First-principles data

Within r²SCAN+rVV10 shifted to the HSE06 gap, Y₄TeSe₅ [#12] is found to have a refractive index in the long-wavelength limit of 2.59, an electronic contribution to the dielectric constant of 6.71, a refractive index at 589 nm of 2.83, an optical birefringence (λ → ∞) of 0.135, an optical anisotropy Δn (589 nm) of 0.166 and a direct-transition absorption onset at α = 1 × 10⁴ cm⁻¹ of 2.36 eV. Within r²SCAN shifted to the HSE06 gap, ZnSe [P63mc] is found to have a refractive index in the long-wavelength limit of 2.46, an electronic contribution to the dielectric constant of 6.04, a refractive index at 589 nm of 2.63, an optical birefringence (λ → ∞) of 0.003, an optical anisotropy Δn (589 nm) of 0.002 and a direct-transition absorption onset at α = 1 × 10⁴ cm⁻¹ of 2.46 eV. Experimentally, ZnSe (F-43m) has an electronic permittivity of 5.9. Experimentally, ZnSe (phase not stated) has a refractive index of 2.39 (single crystal, at 10600 nm, cubic). Within r²SCAN+rVV10 shifted to the HSE06 gap, C₃H₁₁N₁₁O₃ [#2] is found to have a refractive index in the long-wavelength limit of 1.70, an electronic contribution to the dielectric constant of 2.87, a refractive index at 589 nm of 1.73, an optical birefringence (λ → ∞) of 0.223, an optical anisotropy Δn (589 nm) of 0.267 and an Abbe no. of 25. PaTl₃Po₄ [#65] was studied in r²SCAN+rVV10 shifted to the HSE06 gap, where its refractive index in the long-wavelength limit equals 3.55, its electronic contribution to the dielectric constant equals 12.6, its refractive index at 589 nm equals 3.68, its optical birefringence (λ → ∞) equals 0.170, its optical anisotropy Δn (589 nm) equals 0.190 and its direct-transition absorption onset at α = 1 × 10⁴ cm⁻¹ equals 1.02 eV. Within r²SCAN shifted to the HSE06 gap, CrBON [Pmc21] is found to have a refractive index in the long-wavelength limit of 2.74, an electronic contribution to the dielectric constant of 7.51, a refractive index at 589 nm of 3.10, an optical birefringence (λ → ∞) of 0.276, an optical anisotropy Δn (589 nm) of 0.452 and a direct-transition absorption onset at α = 1 × 10⁴ cm⁻¹ of 2.43 eV. Within r²SCAN shifted to the HSE06 gap, RbK₂PuF₆ [#14] is found to have a refractive index in the long-wavelength limit of 1.43, an electronic contribution to the dielectric constant of 2.05, a refractive index at 589 nm of 1.44, an optical birefringence (λ → ∞) of 0.012, an optical anisotropy Δn (589 nm) of 0.013 and an Abbe no. of 69. AgRhF₄ [#14] was studied in r²SCAN shifted to the HSE06 gap, where its refractive index in the long-wavelength limit equals 1.97, its electronic contribution to the dielectric constant equals 3.89, its refractive index at 589 nm equals 2.10, its optical birefringence (λ → ∞) equals 0.060, its optical anisotropy Δn (589 nm) equals 0.065 and its direct-transition absorption onset at α = 1 × 10⁴ cm⁻¹ equals 2.83 eV. C10H8Br2N2Zn [P-1] was studied in r²SCAN+rVV10 shifted to the HSE06 gap, where its refractive index in the long-wavelength limit equals 1.85, its electronic contribution to the dielectric constant equals 3.44, its refractive index at 589 nm equals 1.92, its optical birefringence (λ → ∞) equals 0.373, its optical anisotropy Δn (589 nm) equals 0.449 and its Abbe no. equals 16.